Mg4RhIrGe2 [P-6m2] was studied in r2SCAN, where its unscreened plasma energy of free electrons equals 5.08 eV, its least unscreened plasma energy over polarisations equals 1.40 eV, its lowest plasmon equals 16.99 eV, its sunlight absorbed by an opaque piece equals 46 % and its width of hyperbolic range equals 0.26 eV.
NaNbSeS [#186] was studied in r2SCAN, where its electron density of states mass equals 2.1 m_e, its effective density of conduction states at 300 K equals 7.8e+19 per cm³, its distance to the next conduction band equals 0.54 eV, its hole mass equals 0.70 m_e, its hole density of states mass equals 0.70 m_e and its effective density of valence states at 300 K equals 1.5e+19 per cm³.
Within r2SCAN, CaAsP [C2] (at 300 K) is found to have a lattice thermal conductivity within one 100 nm grain (a) of 3.3 W/(m K), a lattice thermal conductivity within one 100 nm grain (b) of 2.1 W/(m K) and a lattice thermal conductivity within one 100 nm grain (c) of 2.9 W/(m K).
Within r2SCAN, Zr4InBi [#65] ((100) in-plane biaxial strain of +3%) is found to have a lattice constant a of 5.186 Å, a lattice constant b of 10.15 Å, a lattice constant c of 5.451 Å, a density of 7.973 g/cm³, a mean distance to the nearest neighbour of 3.081 Å and a shortest distance from Zr to its first shell of neighbours of 3.077 Å.
Within r2SCAN+rVV10, CdIn4P4S [#160] (temp. 300 K) is found to have a lattice thermal conductivity of 20 W/(m K), an isotopically pure lattice thermal conductivity of 21 W/(m K), a lattice thermal conductivity in 100 nm grains of 8.0 W/(m K), a lattice thermal diffusivity of 14 mm²/s, an isochoric heat capacity of 1.48 MJ/(m³ K) and a heat capacity weighted anharmonic linewidth percent of frequency of 0.44.
KLiZnP2O7 [#26] was studied in r2SCAN, where its density equals 2.95 g/cm³.
the tetragonal Nb3Si2(100)/cubic GaN(110) interface was studied in r2SCAN+rVV10 (remark: this method failed a lab check: work of separation), where its work of separation equals 2.58 J/m².
Tc2Br8F [P-1] was studied in r2SCAN+rVV10, where its mean Bader basin volume (Tc) equals 13.2 Å³, its mean Bader basin volume (Br) equals 33.2 Å³ and its mean Bader basin volume (F) equals 13.1 Å³.
Within r2SCAN, YNbB3 [#11] is found to have a shear modulus of 152 GPa, a Young's modulus of 357 GPa, a Poisson ratio of 0.17, a density of 5.83 g/cm³, a hydrostatic bulk modulus of 181 GPa and a universal anisotropy index of 0.31.
Rb7O2Br3 [#139] was studied in r2SCAN+rVV10, where its energy above hull equals 17 meV/atom, its cohesive energy equals 2.88 eV/atom and its density equals 3.56 g/cm³.
TmAu2 [#139] was studied in r2SCAN, where its width of the hyperbolic range of photon energy equals 0.00 eV, its chroma C* equals 19, its lightness L* equals 80, its redness a* equals -8, its yellowness b* equals 17 and its least plasma energy over polarisations equals 5.13 eV.
the rhombohedral Ba3As2O8(0001)/rhombohedral Bi2Se3(0001) interface was studied in r2SCAN+rVV10, where its work of separation equals 0.25 J/m², its shortest distance across equals 3.36 Å and its interface dipole equals -0.39 eV.
Within r2SCAN, ScZrFe2 [P4/mmm] is found to have a mean Bader charge (Sc) of 1.40 e, a mean Bader charge (Zr) of 1.15 e and a mean Bader charge (Fe) of -1.28 e.
C3H4N6O [#14] was studied in r2SCAN+rVV10, where its electron mass (at 14° from [101]) equals 3.8 m_e, its electron mass (along b) equals 4.5 m_e and its electron mass (at 21° from [10−1]) equals 8.7 m_e.
Within HSE06, AgBr3 [#166] is found to have a calculated least direct gap of 1.09 eV, a calculated band gap with spin-orbit coupling of 0.96 eV and a calculated least direct gap with spin-orbit coupling of 0.96 eV.
the (1 0 0) BiCuPdS3 surface [#19] (top layer Bi, then Cu, a half-occupied layer of S, Bi, 2 Pd, Cu and 6 S) was studied in r2SCAN, where its tensile surface stress averaged over directions equals 0.1 N/m.
Within r2SCAN+rVV10 with HSE06 band edges, a film of cubic MgSe(100) on hexagonal ZnO(11-20) is found to have a valence offset (film less substrate) of 1.28 eV and a conduction offset (film less substrate) of 1.29 eV.
Ce2Ni5C3 [#127] was studied in r2SCAN, where its bulk modulus equals 151 GPa.
Within HSE06, KBaNpO4 [#107] is found to have a calculated least direct gap of 3.22 eV.
non-crystalline Ta79Cu15Ti6 was studied in r2SCAN (remark: a learned potential made the glass; some cells are partly ordered; not converged), where its thermopower at 300 K equals 3.1 μV/K.
Within HSE06 with spin–orbit coupling, orthorhombic inverse perovskite Ca3GeO [#62] is found to have a undoped Seebeck coefficient (c, 900 K) of 22 μV/K.
Li2BaPtCl8 [P-1] was studied in r2SCAN+rVV10, where its mean Bader basin volume (Li) equals 3.8 Å³, its mean Bader basin volume (Ba) equals 28.4 Å³, its mean Bader basin volume (Pt) equals 14.2 Å³ and its mean Bader basin volume (Cl) equals 29.5 Å³.
Within HSE06 with spin–orbit coupling, Ca4BiSbO [#107] is found to have a undoped Seebeck coefficient (600 K) of -99 μV/K and a undoped Seebeck coefficient (900 K) of -58 μV/K.
Within r2SCAN, the (1 1 0) ZnTe surface is found to have a surface ionization energy of 5.40 eV. In experiments on it, the surface ionisation energy is 5.76 eV ((110) face).